As measured, NbC (Fm-3m) has a volume of 11.16 Å³/atom (diffraction). When rock-salt niobium(IV) carbide in Fm-3m is calculated with PBEsol, the volume is 11 Å^3/atom.
When PtSmP in P-6m2 is calculated with r²SCAN, the volume is 20 Å^3/atom.
When AuSrN in Pnma is calculated with r2SCAN+rVV10, the volume is 18 Å^3/atom.
When cubic Laves phase Al2Lu in Fd-3m is calculated with r²SCAN, the volume is 19 Å^3/atom.
We ran optB86b-vdW on calcium selenite in P21/m and found that its volume is 14 Å^3/atom.
We ran r2SCAN+U on Fe2Ni2O5 in C2/m and found that its volume is 10 Å^3/atom.
When ScOCl in P4/nmm is calculated with r²SCAN, the volume is 17 Å^3/atom.
We ran PBE+rVV10L on InBPSb in R3m and found that its volume is 22 Å^3/atom.
When Rh3Ca3SiAs2 in P-62m is calculated with r²SCAN, the volume is 18 Å^3/atom.
When Mo4Li3O8 in C2 is calculated with r2SCAN+U, the volume is 11 Å^3/atom.
When ordered In0.5Al0.5P in P3m1 is calculated with LDA, the volume is 22 Å^3/atom.
When In2SiS3 in P-1 is calculated with r2SCAN+rVV10, the volume is 25 Å^3/atom.